LiTl2SbCl6 (space group C2/m), Ti substituting for Sb, 1 in 4 / HSE06 hybrid DFT / calculated largest eigenvalue gap in the neighborhood of the Fermi level 2.890 eV / calculated E_gap (HOMO-LUMO) 2.890 eV / total spin moment ms of the cell 1 μB / highest spin moment of any atom 0.872 μB
FrAg2CuSe2 (space group C2/m), calcium replacing silver (Ca(Ag)), 1 in every 8 substituted / r2SCAN+rVV10 / calculated largest eigenvalue gap in the neighborhood of the Fermi level 1.466 eV / calculated E_gap (HOMO-LUMO) 0.000 eV
Sc3InS6 (space group R3), arsenic replacing sulfur (As(S)) (site 2 of 2), 1 in every 24 substituted / HSE06 hybrid DFT / calculated largest eigenvalue gap in the neighborhood of the Fermi level 1.321 eV / calculated E_gap (HOMO-LUMO) 1.321 eV / total spin moment ms of the cell 1 μB / highest spin moment of any atom 0.455 μB
calcium manganese pyrophosphate (space group P-1), fluorine replacing oxygen (F(O)) (site 7 of 7), 1 in every 28 substituted / DFT-LDA / calculated largest eigenvalue gap in the neighborhood of the Fermi level 1.525 eV / calculated E_gap (HOMO-LUMO) 0.373 eV
AgAlSSe (space group I212121) / DD-RSH-CAM / calculated largest eigenvalue gap in the neighborhood of the Fermi level 3.208 eV / calculated E_gap (HOMO-LUMO) 3.208 eV
KNaGeO3 (space group Pna21) / HSE06 hybrid DFT / calculated largest eigenvalue gap in the neighborhood of the Fermi level 4.965 eV / calculated E_gap (HOMO-LUMO) 4.965 eV
SrTa2O6 (space group Pnma) / HSE06 hybrid DFT / calculated largest eigenvalue gap in the neighborhood of the Fermi level 4.816 eV / calculated E_gap (HOMO-LUMO) 4.816 eV; vs expt.: band gap 4.4 eV (powder, diffuse-reflection absorption spectroscopy)
CaOF (space group C2/m), Cl substituting for O, 1 in 8 / HSE06 hybrid DFT / calculated largest eigenvalue gap in the neighborhood of the Fermi level 3.193 eV / calculated E_gap (HOMO-LUMO) 3.193 eV / total spin moment ms of the cell 1 μB / highest spin moment of any atom 0.776 μB
Cd2Hg2S3Te (space group Pm), Cu substituting for Hg (next to 3 S and 1 Te), 1 in 8 / HSE06 hybrid DFT / calculated largest eigenvalue gap in the neighborhood of the Fermi level 0.467 eV / calculated E_gap (HOMO-LUMO) 0.000 eV
NaBa3SbO6 (space group R-3c), neutral barium vacancy (V(Ba)), 44 atoms/cell / DSH / calculated largest eigenvalue gap in the neighborhood of the Fermi level 3.662 eV / calculated E_gap (HOMO-LUMO) 2.294 eV / total spin moment ms of the cell 2 μB / highest spin moment of any atom 0.786 μB
LaTaN2O (space group Pmc21) / HSEsol / calculated largest eigenvalue gap in the neighborhood of the Fermi level 2.112 eV / calculated E_gap (HOMO-LUMO) 2.112 eV; vs expt.: LaTaN2O (phase not stated): optical gap 2.0 eV (powder, diffuse reflectance onset)
barium tungstate (space group C2/c), silicon replacing oxygen (Si(O)), 1 in every 16 substituted / r2SCAN meta-GGA / calculated largest eigenvalue gap in the neighborhood of the Fermi level 1.887 eV / calculated E_gap (HOMO-LUMO) 1.273 eV
tantalum dioxyfluoride (space group Ima2), tungsten replacing tantalum (W(Ta)), 1 in every 8 substituted / r2SCAN meta-GGA (remark: doubtful: the moment doesn't fit the electron count, so bands are partly filled on this k-mesh) / calculated largest eigenvalue gap in the neighborhood of the Fermi level 2.342 eV / calculated E_gap (HOMO-LUMO) 0.000 eV; vs expt.: undoped TaO2F (Pm-3m): optical gap 4.1 eV (powder, diffuse reflectance)
rock-salt barium oxide (space group Fm-3m), gadolinium replacing barium (Gd(Ba)), 1 in every 16 substituted / r2SCAN meta-GGA / calculated largest eigenvalue gap in the neighborhood of the Fermi level 2.284 eV / calculated E_gap (HOMO-LUMO) 0.000 eV; vs expt.: undoped BaO (Fm-3m): band gap 4.2 eV (single crystal)